Simulation summary

Calculations on CaFeSnF6 (P42nm, #102) with r²SCAN+U yield a field gradient Vzz (Sn) of -8.78 ×10²¹ V/m² and a field gradient's asymmetry (Sn) of 0.60.
With r²SCAN + SOC, we obtain for Ag2GeTe2S (Cmc21) (remark: The undoped crystal's own electrons and holes change the coefficient by 10 μV/K or more up to 10¹⁸ per cm³ at 300 K, up to 10¹⁹ at 600 K and up to 10²⁰ at 900 K, and the second set's often at heavier doping and lower temperature too. Those values, of which some even have their sign reversed, hang on the gap, and on giving electrons and holes the same relaxation time. r2SCAN usually makes a gap too narrow. HSE06 gives these bands a gap of 0.62 eV) a undoped conductivity over relaxation time (c, 300 K) of 0.046 ×10¹⁸ per Ω m s, a undoped conductivity over relaxation time (c, 600 K) of 0.68 ×10¹⁸ per Ω m s and a undoped conductivity over relaxation time (c, 900 K) of 1.9 ×10¹⁸ per Ω m s.
Calculations on CuGe2P3 (Cc, #9) with DFT (r2SCAN) yield a bulk modulus of 90 GPa. When CuGe2P3 (alloy, F-43m) is measured, the bulk modulus is 86.7 GPa.
With HSE06+BSE, we obtain for K2NiH4 (I4/mmm) (+1.5% shear strain between [001] and [100]) an energy of the lowest bright exciton of 1.717 eV.
Calculations on PmSc(BO3)2 (R-3, #148) with hybrid DFT (HSE06) (remark: 4f levels left out) yield a calculated least direct gap of 6.50 eV.
Calculations on manganese(II) hexafluoroarsenate (P-1, #2) with r²SCAN+U+rVV10 yield an elastic constant (C44) of 18.1 GPa, an elastic constant (C55) of 17.8 GPa, an elastic constant (C66) of 13.2 GPa, an elastic constant (C14) of -4.8 GPa, an elastic constant (C15) of -1.4 GPa and an elastic constant (C16) of -1.6 GPa.
With DFT (r2SCAN), we obtain for ScCu3Zn2 (P63/mmc) a volume of 14 Å³ per atom.
With r²SCAN+rVV10, we obtain for monolayer MoS2 in contact with TaSe2 a unrelaxed work of separation of 0.301 J/m², a spacing of 3.37 Å, a work function of the contact of 5.62 eV and a change of vacuum level on adding the sheet of -0.0662 eV.
Calculations on Pd4InSb (Pnma, #62) with DFT (r2SCAN) yield a formation energy of -0.5 eV per atom.
Calculations on FeVMoO7 (P-1) with r²SCAN+U yield a mean on site force constant (Fe) of 223 N/m, a mean on site force constant (V) of 760 N/m, a mean on site force constant (Mo) of 946 N/m and a mean on site force constant (O) of 260 N/m.
With r²SCAN+rVV10 with HSE06 band edges, we obtain for Zr_{Sc} in BiScS3 (P21/m, #11) a transition level above valence band (+1/0) of 1.80 eV and a transition level below conduction band (+1/0) of 0.01 eV.
Calculations on Sr3NiIn3Ge2 (P-62m) with DFT (r2SCAN) yield a field gradient Vzz (Ge) of -17.8 ×10²¹ V/m², a field gradient's asymmetry (Ge) of 0.00, a quadrupole coupling size (Ge) of 84.6 MHz and a highest NQR line (Ge) of 14.1 MHz.